Calculated properties

With r²SCAN, we obtain for Sc5CoZn4 [P4/mmm] a C11 of 135 GPa, a C12 of 55.6 GPa, a C13 of 64.7 GPa, a C33 of 123 GPa, a C44 of 72.7 GPa and a C66 of 70.1 GPa. With r2SCANh, we obtain for Rb31SrLaTi7O32 [P1] a calculated bandgap energy of 2.92 eV. With r²SCAN, we obtain for Y2VB6 [P6/mmm] an electric field gradient Vzz at Y of -1.76 ×10²¹ V/m², a quadrupole asymmetry parameter for yttrium of 0.00, an electric field gradient Vzz at V of 3.25 ×10²¹ V/m², a quadrupole asymmetry parameter for vanadium of 0.00, a magnitude of e²qQ/h at the V site of 4.08 MHz and a position of the highest-frequency peak in the vanadium NQR spectrum of 0.874 MHz. Calculations on Mg3WN4 [Pmn21] (at 300 K) with r²SCAN yield a size of cubic forces relative to harmonic forces in per cent for classical thermal motion of 15, a percentage contribution of four-phonon processes to the scattering of heat-carrying phonons of 2 and a coherence contribution to lattice thermal conductivity in percent of 1. Calculations on Sr3Bi2O [Cmcm] with derived from Boltzmann transport at a constant relaxation time (r2SCAN's bands fitted to HSE06's, with spin-orbit coupling), and from Boltzmann transport with scattering in proportion to the density of states (r2SCAN's bands fitted to HSE06's, with spin-orbit coupling) yield an undoped Seebeck coefficient at 300 K on which both scattering models agree of 2 μV K⁻¹. Calculations on fluorite CdF2 [Fm-3m] with LDA yield a zone-center TO phonon frequency of 237 cm-1. In the lab, CdF2 (Fm-3m) shows a zone-centre TO phonon of 206 cm⁻¹ (fluorite, 298 K). With r2SCAN+U+rVV10, we obtain for C12H18Mn3N4O18 [P-1] an effective mass of holes at 2° to the a-axis of 2.6 mₑ. Calculations on the (001) surface of NiPd3 [P4/mmm] (outermost layer Pd, subsurface Pd and Ni and, on the other side, outermost layer Pd, subsurface Ni) with r²SCAN yield a γ_avg of 1.68 J/m2 and a mean direction-averaged surface stress (tensile positive) of 1.7 N/m. Calculations on K2ZnPu3O12 [P-1] with r²SCAN yield an energy above the hull (EAH) of 89 meV/atom, a cohesive energy (E_coh) of 4.92 eV atom⁻¹, a theoretical density of 5.70 g/cm3 and a ΔEf with SOC of -2.393 eV atom⁻¹. With rev-vdW-DF2, we obtain for 1T-TaS2 [P-3m1] (-2% uniaxial strain along [11-20]) an atomic volume of 18.9 Å³/atom. In experiments on unstrained TaS2 (Fmm2), the volume is 35.06 Å³/atom (diffraction). Calculations on Co3Fe [Pmmn] with GGA-PBEsol yield a net magnetization of 1.77 μB per atom. With r2SCAN+U+rVV10, we obtain for Rb2WBr5Cl [Fmm2] a size of the spin moment per tungsten atom with spin-orbit interaction included of 1.24 μB. Calculations on TaNiAl [Imma] with r²SCAN yield a formation energy per atom of -0.49 eV atom⁻¹. With LDA, we obtain for RbCaF3 [Pm-3m] a G_iso of 31.4 GPa, an isotropic modulus of elasticity E of 81.0 GPa, a Poisson's ratio (polycrystalline average) of 0.288, an elastic constant C11 of 142 GPa, an elastic constant C12 of 24.7 GPa and an elastic constant C13 of 24.7 GPa. Experiment gives it a shear modulus of 27.28 GPa (cubic perovskite, 298 K, Hill average of measured single-crystal elastic constants, ultrasonic pulse) and a Poisson's ratio of 0.27 (perovskite, 298 K, Hill average of measured single-crystal constants, ultrasonic pulse). With r²SCAN, we obtain for CsPd2Rh2O8 [Cmcm] a rigidity modulus of 24 GPa and a Young's modulus (Y) of 62 GPa. With r²SCAN, we obtain for WMo3 [Cmcm] a Re(ε) at 633 nm of 3.8 and an imaginary permittivity ε″ at 633 nm of 29. Calculations on RhPdAgIn [F-43m] with r²SCAN yield a number of electrons in occupied 5s states per In atom of 1.2, an In 5s-band center vs. EF (occupied states) of -6.13 eV, a number of electrons in occupied 5p states per In atom of 2.1 and an In 5p-band center vs. EF (occupied states) of -3.48 eV. Calculations on Na7Al3O8 [P-1] with r²SCAN yield an energy above the hull (EAH) of 0.0 meV/atom, a cohesive energy (E_coh) of 4.65 eV atom⁻¹ and a theoretical density of 2.68 g/cm3. With r2SCAN+rVV10, we obtain for the (11-1) surface of CsRbC2O4 [P2_1/c] a specific surface energy of 0.36 J/m2. Calculations on LaSn [Cmcm] with r²SCAN yield a plasma frequency of 2.88 eV, an rms electron group velocity at EF of 3.76 ×10⁵ m/s, a ρ0 × λ of 23.6 ×10⁻¹⁶ Ω m², a smallest intraband plasma frequency of 1.49 eV, an ωp,max of 4.12 eV and a product of resistivity and electron mean free path along the most favourable axis of 11.2 ×10⁻¹⁶ Ω m². With r2SCAN+rVV10, we obtain for CsNiNpSe3 [P2_1/m] a formation energy per atom of -1.30 eV atom⁻¹. With LDA, we obtain for quaternary Heusler CrFeCoGe [F-43m] a DOS within ~0.2 eV of EF of 0.792 states/eV per atom, a mean Fermi speed of 1.342 10⁵ m/s, a DOS spin polarization near EF of 97.08 % and a largest single-site spin moment (m_max) of 1.538 μB. With r2SCAN + spin-orbit coupling, we obtain for positive charge carriers (holes) in SrIn2N2 [P6_3/mmc] (remark: The undoped crystal's own electrons and holes change the coefficient by 10 μV/K or more up to 10¹⁹ per cm³ at 900 K, and the second set's often at heavier doping and lower temperature too. Those values hang on the gap, and on giving electrons and holes the same relaxation time. r2SCAN usually makes a gap too narrow. HSE06 gives these bands a gap of 1.12 eV) an absolute Seebeck coefficient S(T = 900 K) at doping level N = 1e+19 cm⁻³ of 400 μV K⁻¹ and an absolute Seebeck coefficient S(T = 900 K) at doping level N = 1e+20 cm⁻³ of 223 μV K⁻¹. Calculations on the (01-15) surface of Bi2MgTiO6 [R3] with r²SCAN yield a specific surface energy of 0.93 J/m2. Calculations on positive charge carriers (holes) in ScSbS3 [P2_1/m] with r2SCAN + spin-orbit coupling (remark: The undoped crystal's own electrons and holes change the coefficient by 10 μV/K or more up to 10¹⁸ per cm³ at 900 K, and the second set's often at heavier doping and lower temperature too. Those values hang on the gap, and on giving electrons and holes the same relaxation time. r2SCAN usually makes a gap too narrow. HSE06 gives these bands a gap of 1.31 eV) yield an absolute Seebeck coefficient S(T = 900 K) at doping level N = 1e+18 cm⁻³ of 466 μV K⁻¹, an absolute Seebeck coefficient S(T = 900 K) at doping level N = 1e+19 cm⁻³ of 388 μV K⁻¹, an absolute Seebeck coefficient S(T = 900 K) at doping level N = 1e+20 cm⁻³ of 200 μV K⁻¹ and an absolute Seebeck coefficient S(T = 900 K) at doping level N = 1e+21 cm⁻³ of 56 μV K⁻¹. With r²SCAN, we obtain for Ba2PdZn6Al [R-3m] a Fermi-level DOS projected onto Ba 5d orbitals (per eV per Ba atom) of 0.86, a Fermi-level DOS projected onto Pd 4d orbitals (per eV per Pd atom) of 0.18, a Fermi-level DOS projected onto Zn 3d orbitals (per eV per Zn atom) of 0.008 and a Fermi-level DOS projected onto Al 3p orbitals (per eV per Al atom) of 0.52. With r²SCAN, we obtain for SD-Li2PO2N a Kurtz–Perry effective second-harmonic generation coefficient dKP of 0.50 pm/V, a maximum second-order NLO coefficient d for co-polarized fundamental and SH waves of 0.73 pm/V and a Miller's rule coefficient Δ of 0.078 pm/V. With r²SCAN, we obtain for Fr2SiF6 [Fm-3m] an energy above the hull (EAH) of 0.0 meV/atom, a theoretical density of 5.21 g/cm3 and a ΔEf with SOC of -3.388 eV atom⁻¹. With r²SCAN, we obtain for the (210) surface of CaPtCd [Pnma] a specific surface energy of 0.83 J/m2. Calculations on Bi2Se2S [R-3m] with r2SCAN + spin-orbit coupling (remark: The undoped crystal's own electrons and holes change the coefficient by 10 μV/K or more up to 10¹⁸ per cm³ at 300 K, up to 10¹⁹ at 600 K and up to 10²⁰ at 900 K, and the second set's often at heavier doping and lower temperature too. Those values, of which some even have their sign reversed, hang on the gap, and on giving electrons and holes the same relaxation time. r2SCAN usually makes a gap too narrow. HSE06 gives these bands a gap of 0.13 eV) yield an intrinsic carrier conc. (T = 300 K) of 3.8e+17 cm⁻³, an intrinsic carrier conc. (T = 600 K) of 3.3e+18 cm⁻³ and an intrinsic carrier conc. (T = 900 K) of 1.3e+19 cm⁻³. Calculations on Tl4HgPu3O12 [C2/m] with r2SCAN+U yield a net magnetization of 0.30 μB per atom. With HSE, we obtain for La2CoRhO6 [C2/m] a maximum magnitude of the atomic-sphere moment μ(Co) of 2.62 μB and a maximum magnitude of the atomic-sphere moment μ(Rh) of 0.62 μB.